Computed values

Compound	Space group	Functional	Theoretical band gap by G0W0 [eV]	observed
TiInO3	P-31m, #162	derived from G0W0 from r2SCAN	3.71	-
Ge2TeSe	P63mc, #186	derived from G0W0 from r2SCAN	0.39	-
antifluorite Mg2Ge	Fm-3m, #225	derived from G0W0 from r2SCAN	0.76	band gap = 0.53 eV (300 K, indirect)
2H-CdI2	-	G0W0 from r2SCAN	3.89	band gap = 3.48 eV (an indirect gap, at 77 K, by optical absorption, on a single crystal)
InSr2O3Cl	P4/nmm, #129	G0W0 from r2SCAN	4.37	-